compound & symmetry & case & theory & remark & result & measured \\
\hline
Ba2Zn3AlGe4 & P-4m2 & - & r²SCAN & - & field gradient Vzz (Ba) 3.44 ×10²¹ V/m²; field gradient's asymmetry (Ba) 0.36; quadrupole coupling size (Ba) 19.6 MHz; highest NQR line (Ba) 10.0 MHz; field gradient Vzz (Al) -1.00 ×10²¹ V/m²; field gradient's asymmetry (Al) 0.00 & - \\
Sr$_2$Pd$_6$AuGe & No. 12 & - & r²SCAN & - & mean interband ε2 from 800 to 2500 nm 22 & - \\
U3Si2 & P4/mbm & - & r²SCAN & - & states at the Fermi level 1.19 per eV per atom & - \\
CdAl$_4$Sb$_4$Se & No. 160 & +1.2% uniaxial strain parallel to [11$\bar{2}$0] & r²SCAN & - & volume 29.6 Å³/atom & - \\
In4AsPBi2 & I-4 & +1.5% biaxial strain in the (001) plane, other dimensions held & GGA-PBEsol & - & lowest optical phonon at the zone centre (negative if imaginary) 33.30 cm⁻¹ & - \\
fluorite-type PtAl2 & Fm-3m & (110) surface & r²SCAN & - & work function 4.58 eV & - \\
YAgGa & No. 189 & - & r²SCAN & - & states at the Fermi level per eV per atom of its element (Y 4d) 0.77; states at the Fermi level per eV per atom of its element (Ag 4d) 0.10; states at the Fermi level per eV per atom of its element (Ga 4s) 0.019; states at the Fermi level per eV per atom of its element (Ga 4p) 0.71 & - \\
amorphous Zr67Si33 oxynitride with 22% N & - & - & r2SCAN+rVV10 & a learned potential made the glass; this method failed its lab check; its conductivities tend to be low & Allen-Feldman thermal conductivity at 300 K 0.901 W/(m K); thermal diffusivity at 300 K 0.396 mm²/s & - \\
Ca$_3$AlO & No. 221 & +0.5% uniaxial strain parallel to [110] & MACE-MPA-0 (machine-learned potential) & - & lowest optical phonon at the zone centre (negative if imaginary) 124.4 cm⁻¹ & - \\
Ag$_3$Cr$_2$O$_8$ & No. 64 & - & HSE & - & calculated gap of one spin 2.78 eV & - \\
Li$_2$IrSi$_3$ & No. 194 & - & r²SCAN & - & field gradient Vzz (Li) 0.10 ×10²¹ V/m²; field gradient's asymmetry (Li) 0.00; quadrupole coupling size (Li) 0.094 MHz; highest NQR line (Li) 0.047 MHz; field gradient Vzz (Si) -3.76 ×10²¹ V/m² & - \\
Ni3Sb & Pm-3m & - & WC & - & density of states within about 0.2 eV of the Fermi level 0.912 states/eV per atom; mean Fermi velocity 2.664 10⁵ m/s & - \\
Ti$_2$NbV$_2$Fe & No. 12 & (100)-plane biaxial strain: -1.5% & HSE & - & lowest optical phonon at the zone centre (negative if imaginary) 128.5 cm⁻¹ & - \\
cesium silver bismuth bromide & No. 225 & - & HSE & - & calculated smallest direct gap 3.264 eV & Cs2AgBiBr6 (Fm-3m): smallest direct gap = 2.5 eV (film, optical absorption) \\
α-terbium(III) sulfide & - & at a temperature of 300 K & r²SCAN & - & lattice thermal conductivity within one 100 nm grain (a) 2.1 W/(m K); lattice thermal conductivity within one 100 nm grain (b) 3.3 W/(m K); lattice thermal conductivity within one 100 nm grain (c) 2.0 W/(m K) & - \\
monoclinic MoO$_2$(10$\bar{1}$) grown on rhombohedral Ga$_2$O$_3$(01$\bar{1}$2) & - & - & r2SCAN+rVV10 & this method failed a lab check: work of separation & work of separation 2.28 J/m² & - \\